First-principles data

Calculations on MoKOCl₅ in C2/m with hybrid DFT (HSE06) yield a computed Eg^dir of 1.57 eV. With RPBE, we obtain for Ni2NbSn in Fm-3m an average volume per atom of 15 Å³ per atom. Experiment gives it a volume of 14.74 Å³/atom (diffraction). With DFT (r2SCAN), we obtain for OsAgCl₆ in P4₂/m an energy separation to the next valence band of the same spin of 0.00 eV. With r2SCAN+U, we obtain for FeBO₃ in Pnma (temperature: 600 K) a phonon thermal conductivity (κph) of 5.5 W/(m K), an isotopically pure lattice thermal conductivity of 5.6 W/(m K), a lattice thermal conductivity at a grain size of 100 nm of 4.5 W/(m K), a lattice thermal diffusivity (D_lat) of 1.4 mm²/s, an isochoric heat capacity per unit volume of 3.79 MJ/(m³ K) and an anharmonic phonon line width in % of frequency (heat-capacity-weighted average) of 3.1. With hybrid DFT (HSE06), we obtain for IrNbTa₂ in P4₂/mmc a DOS within ~0.4 eV of EF of 0.407 states/eV per atom. Calculations on a TaYN₂(111) slab in Pnma (top layer N, then Y, Ta, N, YTa and 4 N) with DFT (r2SCAN) yield an E_vac − EF of 3.2 eV. Calculations on a small electron polaron in cubic V₂HfO₇ in Pa3̄ with DFT (r2SCAN) yield a polaron stabilization energy of 0.27 eV, a level depth from the CBM (E_CBM − E) of 0.93 eV and a strain energy of the distorted lattice of 0.66 eV. With MACE-MPA-0 (machine-learned potential), we obtain for Al₃In₃PSb₅ in P3m1 a lowest zone-center optical phonon frequency (negative if imaginary) of 25.87 cm-1.